Experiment gives GeTe (R3m) a formation enthalpy of -33.5 kJ/mol, or -0.174 eV/atom.
Task: estimate the r²SCAN+D4 result for GeTe (germanium(II) telluride) [Pnma].
Answer: heat of formation 0.0 eV per atom

Q: What does PBEsol+DMFT at 600 K give for CrB2O4 [P21/c] (double counting: following, kelvin: 600)?
A: The smaller of the magnetic-ion shares of the valence and conduction band edge states in DMFT, taken as 0 when no gap exists or a wide band sets it is 65 % and the mean persistent Cr moment (DMFT) is 3.9 μ_B.

Q: What does rSCAN give for simple cubic elemental bismuth (remark: doubtful: it includes the strain energy of another functional's geometry)?
A: The structural energy difference relative to the R-3m form is 68.11 meV atom⁻¹.

When GaP (phase not stated) is measured, the band gap is 2.26 eV (indirect, p-type).
Q: What does HSE06 give for GaP [I-43d]?
A: The calculated energy gap is 2.0 eV.

Q: What does PBEsol give for L12 ScPd3?
A: The K_0 is 169 GPa.

Task: estimate the PBEsol result for AlBN2 [R3m] (uniaxial [0001] strain of -0.5%).
Answer: min. optical phonon freq. at Γ (imag. as negative) 300.5 cm^-1, Tr(κ_L)/3 at 300 K 31.42 W/(m K), phonon thermal conductivity perpendicular to the c-axis at 300 K 27.40 W/(m K) and directionally averaged lattice thermal conductivity at 300 K without isotope scattering 31.78 W/(m K)

Task: estimate the r2SCAN result for Sr2ScF7 [P21/c].
Answer: calculated density 4.31 g cm⁻³, energy above the convex hull of competing phases -28 meV atom⁻¹ and cohesive energy of the solid 5.65 eV per atom

Q: What does PBE+D3(BJ) give for ScInCS [P3m1]?
A: The min. optical phonon freq. at Γ (imag. as negative) is 76.96 cm^-1.

Task: estimate the r2SCAN result for HfCr2Ta3N6 [Pmm2] (remark: doubtful: it includes the strain energy of another functional's geometry).
Answer: heat of formation -1.1 eV per atom

Task: estimate the PBEsol result for TiSiC2 [P3m1].
Answer: min. optical phonon freq. at Γ (imag. as negative) 200.9 cm^-1

In experiments on unstrained BAs (cubic (zinc blende), F-43m), the band gap is 1.82 eV (single crystal, 300 K, UV-visible absorption).
Task: estimate the GFN1-xTB (tight binding) result for cubic BAs [F-43m] (+3% biaxial strain in the (001) plane, other dimensions held).
Answer: calculated energy gap 1.1 eV

Q: What does an independent-particle absorption spectrum (r²SCAN, shifted to HSE06's gap) give for NaHg2InO4 [C2/m] (gap: HSE06, wavelength: 589, thickness: 500)?
A: The calculated absorption onset relative to the band gap is 0.50 eV, the index of refraction at 589 nm is 2.17 and the refractive-index anisotropy at 589 nm is 0.396.

Q: What does PBE give for TiMoC [P3m1]?
A: The cell volume per atom is 13 Å^3/atom.

Experimentally, MoP (P-6m2) has a volume of 14.35 Å³/atom (diffraction).
Q: What does PBEsol give for WC-type molybdenum monophosphide?
A: The cell volume per atom is 14 Å^3/atom.

Task: estimate the evGW0 result for NaClO4·H2O [C2/c].
Answer: calculated energy gap 10.4 eV

Task: estimate the r²SCAN+U result for Ba2NiIrO6 [P63mc].
Answer: calculated density 7.55 g cm⁻³ and energy above the convex hull of competing phases 7 meV atom⁻¹

Q: What does HSE06 give for NaGeP [P63mc]?
A: The calculated energy gap is 1.1 eV.

Task: estimate the r2SCAN result for OsBe4B [R3m].
Answer: heat of formation -0.2 eV per atom

In the lab, FeSi (cubic, P213) at ambient pressure shows a band gap of 0.06 eV (single crystal, electrical resistivity).
Task: estimate the MS2 result for epsilon-iron monosilicide [P213] (P = 4 GPa).
Answer: calculated energy gap 0.6 eV

Q: What does mBJ give for Cu2H2OS [Pm]?
A: The calculated E_g (direct) is 0.867 eV.

Q: What does PBE give for Cr4Fe2C [Fd-3m]?
A: The unit cell dimension a is 10.59 Å.

Q: What does phonons at Γ and the response to a field (r²SCAN+rVV10) give for LiNbCl6 (lithium hexachloroniobate) [R-3] (temperature: 900, bands: hse06, carriers: holes, doping: 19)?
A: The DC dielectric constant specified in the AMSET settings is 14.9 and the effective polar phonon frequency in energy units is 37 meV.

Measurements on ZnTe (F-43m) find an electron mass of 0.122 m_e (cubic).
Task: estimate the PBE+D3 result for ZnTe [F-43m].
Answer: m_e* 0.09 m_0

Q: What does r2SCAN give for LaGaSb2 [I-42d]?
A: The calculated density is 6.72 g cm⁻³, the energy above the convex hull of competing phases is 61 meV atom⁻¹, the cohesive energy of the solid is 3.78 eV per atom and the density of states at the Fermi level is 0.24 per eV per atom.

Q: What does r2SCAN give for Au3ScBr6 [P312]?
A: The calculated density is 6.22 g cm⁻³, the energy above the convex hull of competing phases is 54 meV atom⁻¹ and the cohesive energy of the solid is 3.06 eV per atom.

Q: What does PBE give for W2BSi [P-6m2]?
A: The heat of formation is 0.0 eV per atom.

Task: estimate the r2SCAN result for Sr2Pt4As3 [I-4m2].
Answer: width of the photon-energy interval showing hyperbolic behaviour 0.09 eV, C* 7, CIELAB lightness 71, color coordinate a* 6, CIELAB b* 4 and plasma energy (minimum over polarisation directions) 1.65 eV

Q: What does AFQMC on cohesion (with the RPA's size correction) give for cristobalite-type boron orthophosphate [I-4]?
A: The E_coh (AFQMC) is 5.92 eV per atom and the ratio of the correlation contribution to the total cohesive energy is 33 %.

Task: estimate the r2SCAN result for MgNpO4 [Cmmm].
Answer: cell volume per atom 12 Å^3/atom

Experiment gives Ag (P63/mmc) a volume of 17.81 Å³/atom (diffraction).
Task: estimate the PBE+D3(BJ) result for 2H-metallic silver (starting from hexagonal close packing).
Answer: cell volume per atom 17 Å^3/atom

Task: estimate the revPBE result for AuCuSn2 [P-3m1].
Answer: K_0 70 GPa

Task: estimate the LDA result for cubic zirconium(III) nitride.
Answer: electronic DOS in a window of about ±0.4 eV centered on the Fermi energy 0.318 states/eV per atom